First-principles data

tetragonal tungsten(VI) oxytetrabromide (WOBr$_{4}$) in I4 by r²SCAN+D4 => density 5.35 g/cm³, energy above competing phases -29 meV/atom
hexagonal AuCu$_{3}$Sn$_{4}$ in P$\bar{6}$m2 by PBEsol => lattice constant a 4.176 Å, lattice constant c 20.46 Å, density 9.268 g/cm³, mean distance to the nearest neighbour 2.604 Å, shortest distance from Au to its first shell of neighbours 2.647 Å, longest distance from Au to its first shell of neighbours 2.813 Å
c-boron nitride, biaxial ε$_{∥}$ = +2%, (001) plane by GLLB-SC => calculated smallest direct gap 10.86 eV; vs measured: BN (hexagonal (layered), P63/mmc): smallest direct gap 6.42 eV (film, 300 K, photocurrent excitation spectroscopy)
tetragonal RbLiMn$_{2}$P$_{2}$ in P4/nmm by r²SCAN+rVV10 => density 3.67 g/cm³, energy above competing phases 20 meV/atom, cohesive energy 3.43 eV/atom
Li2ZrN2 in P-3m1 by PBE => net magnetic moment 0.0 μB/atom
HfSi3C4 in P3m1 by PBE => density 5.69 g/cm³, energy above competing phases 267 meV/atom, cohesive energy 6.56 eV/atom
trigonal MgZnSSe in P3m1, biaxial ε$_{∥}$ = -1.5%, (0001) plane by PBE => calculated smallest direct gap 1.773 eV
hexagonal beryllium diboride (BeB$_{2}$) in P6$_{3}$mc by r2SCAN => shear modulus 152 GPa, Young's modulus 352 GPa; vs measured: BeB2 (P6/mmm): shear modulus 154 GPa (ceramic, contains a small amount of Be2B, sample density 2.25 g/cm3)
Co2PtO5 in C2/c by r²SCAN+U => density 7.80 g/cm³, energy above competing phases 86 meV/atom
tetragonal CaAlSiH in P4/nmm by PBEsol => volume 16 Å³/atom
VCoNi5 in Cm by r2SCAN => volume 11 Å³/atom
tetragonal GaBAs$_{2}$ in P$\bar{4}$m2, biaxial ε$_{∥}$ = -1%, (001) plane by MS2 => energy relative to the unstrained cell 2.481 meV/atom, mean in-plane stress, positive in tension -2.210 GPa
rhombohedral Rb$_{2}$Sr(TeO$_{3}$)$_{2}$ in R$\bar{3}$ by PBEsol => density 4.57 g/cm³
KNa(N3)2 in P4/nbm by r2SCAN (remark: without LO-TO splitting) => highest zone-center phonon frequency 2142 cm-1
cubic NiTcF$_{6}$ in Pn$\bar{3}$, element: Tc by r²SCAN+U => field gradient Vzz at Tc -0.16 10²¹ V/m², asymmetry η of the gradient at Tc 0.00, quadrupole coupling of ⁹⁹Tc 0.51 MHz, frequency of ⁹⁹Tc's highest NQR line 0.08 MHz
BeP2O4F4 in C2, gap: G0W0 by the Bethe-Salpeter equation (on r²SCAN's bands, from G0W0's gap) => calculated photon energy of the first bright exciton (counted from G0W0's gap) 8.96 eV